compound; space group; system; theory; remark; result; experiment
Pnnm PtGe2(101) on top of F-43m InAs(110); -; -; r2SCAN+rVV10; this method failed a lab check: work of separation; W_sep 1.30 J m-2; -
TbB3O6; Pbcn, No. 60; -; r2SCAN meta-GGA; -; "electron effective mass along c 0.81 m_e; electron effective mass along b 1.3 m_e; electron effective mass along the a axis 1.5 m_e"; -
r-BS; -; substitutional Br on the S site, in the growth that favours it most; r2SCAN+rVV10 with HSE06 band edges; -; "E_form at the VBM (q = +1) 1.98 eV; E_form at the VBM (q = 0) 3.72 eV; E_form at the VBM (q = -1) 6.38 eV; E_form at the VBM (q = -2) 8.51 eV; E_form at the VBM (q = -3) 11.21 eV"; -
KY(TeO3)2; Pnma; -; PBE0; -; enthalpy of formation -1.92 eV atom⁻¹; -
RbLiO; P4/nmm; -; HSE06 hybrid DFT; -; calculated smallest valence-to-conduction band separation at the same k-point 3.61 eV; -
K5GaO4; Pmmn; -; r2SCAN meta-GGA; -; enthalpy of formation -1.57 eV atom⁻¹; -
Ti3Te; Pm-3n, No. 223; -; PET-OMat-S (machine-learned potential); -; B0 104 GPa; -
stannite-type SnCdCu2Te4; -; substitutional Co on the Cu site, 1 in 8; PBE0-1/3; doubtful: the moment doesn't fit the electron count, so bands are partly filled on this k-mesh; "calculated maximum bandgap in the neighbourhood of the Fermi energy 0.997 eV; calculated energy gap between occupied and unoccupied states 0.000 eV; net magnetic moment of the simulation cell (spin only) 2.75 Bohr magnetons; largest single-site spin moment (m_max) 2.623 Bohr magnetons"; -
PdCuTeO6; C2/c, No. 15; -; r2SCAN meta-GGA; -; "vibrational Helmholtz free energy at 50 K 73 meV/atom; vibrational Helmholtz free energy at 100 K 72 meV/atom; vibrational Helmholtz free energy at 200 K 64 meV/atom; vibrational Helmholtz free energy at 298 K 50 meV/atom; vibrational Helmholtz free energy at 600 K -29 meV/atom; vibrational Helmholtz free energy at 1000 K -188 meV/atom"; -
Ba4Se3S; R-3m, No. 166; -; r2SCAN+rVV10; -; "u_rms of Ba along c at 298 K 0.101 angstrom; root mean square atomic displacement (Ba, ⊥ c, 298 K) 0.099 angstrom; u_rms of Se along c at 298 K 0.104 angstrom; root mean square atomic displacement (Se, ⊥ c, 298 K) 0.103 angstrom; u_rms of S along c at 298 K 0.107 angstrom; root mean square atomic displacement (S, ⊥ c, 298 K) 0.105 angstrom"; -
NpS2O8; C2/m, No. 12; -; r2SCAN meta-GGA; -; "300 K effective density of valence-band states NV 7.1e+20 per cm³; valence-band separation Ev1 − Ev2 within the VBM spin channel 0.15 eV; energy spacing ΔE between the α- and β-spin valence-band tops 0.69 eV"; -
SrPtCu2; R3m; -; r2SCAN meta-GGA; -; "bare intraband plasma frequency ħω_p 5.02 eV; lowest principal unscreened plasma frequency 3.44 eV; lowest plasmon excitation energy 6.93 eV; plasmonic figure of merit −ε′/ε″ at 633 nm 0.26; fraction of incident sunlight absorbed by an opaque specimen 43 %; daylight transmission at 10 nm thickness 41 %"; -
Ti4HfC5; I4/mmm, No. 139; -; DFT (PBEsol); -; electronic density of states near the Fermi level (within about 0.4 eV) 0.162 states/eV per atom; -
Ga2TeSe2; I41md, No. 109; neutral Ga vacancy, Ga-rich; r2SCAN+rVV10; -; "unrelaxed defect formation energy 4.26 eV; ΔM_tot 1 Bohr magnetons"; -
Zn5Se4S; R3m; -; HSE06 hybrid DFT; -; calculated smallest valence-to-conduction band separation at the same k-point 2.51 eV; ZnS0.2Se0.8 (P63mc): band gap 2.84 eV (nanostructure, UV-vis absorption edge)
Al3Ti4Zr6Sb3; P-62m, No. 189; -; r2SCAN meta-GGA; -; "number of 5s electrons per antimony atom in filled states 1.4; Sb 5s-band center vs. EF (occupied states) -10.56 eV; number of 5p electrons per antimony atom in filled states 3.6; Sb 5p-band center vs. EF (occupied states) -3.89 eV"; -